Computed values

Formula & Symmetry & Case & Theory & Remark & Result & experiment \\
\hline
intermetallic Sc$_3$PdPtIn$_3$ & P-6, hexagonal & - & r2SCAN & - & nearest neighbours (Sc–Pt) 2.76 Å; nearest neighbours (Sc–Pd) 2.84 Å; nearest neighbours (Pd–In) 2.90 Å & - \\
La$_2$MgPt$_3$Ge$_4$ (lanthanum magnesium platinum germanide) & P-4m2, tetragonal & - & r2SCAN & - & colour CIELAB (L*) 72; colour CIELAB (a*) -1; colour CIELAB (b*) 1; colour CIELAB (C*) 2 & - \\
orthorhombic ZnSiN$_2$ & Pna2$_1$, orthorhombic & - & r2SCAN & - & formation energy -0.97 eV/atom & - \\
CsCl-type InY & - & - & r2SCAN & without LO-TO splitting & highest zone-center phonon 130 cm-1 & - \\
CsCd$_4$As$_3$ (cesium cadmium arsenide) & R-3m, rhombohedral & - & r2SCAN+rVV10 & - & interband ε2 (0.5 eV) 1.3; interband ε2 (0.75 eV) 1.6; interband ε2 (1 eV) 2.9; interband ε2 (1.25 eV) 4.4; interband ε2 (1.5 eV) 8.5; interband ε2 (2 eV) 7.4 & - \\
intermetallic MnPdCu$_2$ & P4/mmm, tetragonal & - & r2SCAN & - & shear modulus 65.4 GPa; Young's modulus 171 GPa; Poisson ratio 0.31; density 9.06 g/cm³; hydrostatic bulk modulus 150 GPa; universal anisotropy index 0.91 & - \\
BaSr4Zn & P4/mmm & - & r2SCAN & - & density 3.18 g/cm³ & - \\
Cd8Te7Se & F-43m & Se migration by the interstitial mechanism, path: the easiest & HSE06 on a learned potential's paths & - & migration barrier 0.46 eV & - \\
Ti$_5$O$_2$ (titanium oxide) & C2/m, monoclinic & - & r2SCAN & - & magnetic moment 0.00 μB/atom & - \\
cubic HfSrO$_3$ & - & - & HSE06 & - & theoretical least direct gap 5.65 eV; theoretical band gap with spin-orbit coupling 5.29 eV; theoretical least direct gap with spin-orbit coupling 5.47 eV & band gap = 6.1 eV (cubic perovskite); HfSrO3 (Pnma): band gap = 6.1 eV (film, spectroscopic ellipsometry) \\
TlLuC$_2$O$_6$ & C2/c, monoclinic & - & r2SCAN & - & formation energy -2.06 eV/atom & - \\
intermetallic PtCu$_5$Al$_6$ & Immm, orthorhombic & - & r2SCAN & - & plasma frequency 5.55 eV; rms Fermi velocity 8.67 ×10⁵ m/s; resistivity times mean free path 15.2 ×10⁻¹⁶ Ω m²; lowest plasma frequency 5.01 eV; highest plasma frequency 6.05 eV; resistivity times mean free path along best axis 13.6 ×10⁻¹⁶ Ω m² & - \\
NbCs$_2$I$_2$Br$_4$ & I4/mmm, tetragonal & - & r2SCAN+rVV10 & - & vibrational free energy (50 K) 14 meV/atom; vibrational free energy (100 K) 3 meV/atom; vibrational free energy (200 K) -33 meV/atom; vibrational free energy (298 K) -81 meV/atom; vibrational free energy (600 K) -273 meV/atom; vibrational free energy (1000 K) -587 meV/atom & - \\
intermetallic ScIr$_2$Ga & Fm-3m, cubic & (110) biaxial strain, ε = +2% & SevenNet-l3i5 (machine-learned potential) & - & volume 15.7 Å³/atom & - \\
Mg(H$_2$PO$_4$)$_2$·2H$_2$O & P2$_1$/c, monoclinic & - & r2SCAN+rVV10 & - & mean on site force constant (Mg) 163 N/m; mean on site force constant (H) 230 N/m; mean on site force constant (P) 1068 N/m; mean on site force constant (O) 448 N/m & - \\
monolayer TiS3 on Ru(10-10) & - & - & r2SCAN+rVV10 & the sheet didn't stay whole & unrelaxed work of separation 4.084 J/m²; spacing 1.736 Å; work function of the contact 4.852 eV; change of vacuum level on adding the sheet 0.029 eV & - \\